Computed values

r2SCAN meta-GGA gives Cs2BaPbF6 [Fm-3m] a volume of 24.2 Å³/atom.

r2SCAN meta-GGA gives skutterudite CoAs3 a volume of 17.2 Å³/atom. In the lab, it shows a volume of 17.26 Å³/atom (diffraction).

DFT (PBEsol) predicts that SrSnO3 [Imma] (+1.2% axial strain in the [010] direction) has a volume of 13.4 Å³/atom. Experimentally, unstrained SrSnO3 (Pnma) has a volume of 13.07 Å³/atom (diffraction).

r2SCAN meta-GGA predicts that Ca2MgCu3 [R-3m] has a volume of 19.3 Å³/atom.

optPBE-vdW predicts that BaZn2SiSn [I4mm] has a volume of 24.0 Å³/atom.

rVV10 gives VTe2 [P6_3mc] a volume of 26.9 Å³/atom. Experimentally, VTe2 (C2/m) has a volume of 24.47 Å³/atom (diffraction).

r2SCAN meta-GGA predicts that CuIn2WO4 [P1] has a volume of 13.5 Å³/atom.

r2SCAN meta-GGA predicts that TcFe6Ge [Cmmm] has a volume of 12.4 Å³/atom.

r2SCAN+rVV10 predicts that K2Bi8S13 [C2/m] has a volume of 26.8 Å³/atom.

PET-OMat-S (machine-learned potential) gives ScHfSb [P4/nmm] a volume of 23.1 Å³/atom.

r2SCAN meta-GGA predicts that Ca2HfNbSe6 [P4/mmm] has a volume of 26.6 Å³/atom.

DFT (PBEsol) gives L12 Pt3Sn a volume of 16.1 Å³/atom. In experiments on Pt3Sn (Pm-3m), the volume is 16.00 Å³/atom (diffraction).

r2SCAN meta-GGA predicts that MgAg8Ga6 [R-3] has a volume of 18.4 Å³/atom.

r2SCAN meta-GGA predicts that Tc2O3F3 [R-3] has a volume of 13.6 Å³/atom.

rigid-ion Morse (force field) gives Al2ZrO5 [Cmcm] a volume of 11.2 Å³/atom.

r2SCAN meta-GGA gives Mg15Al [P-6m2] a volume of 22.1 Å³/atom.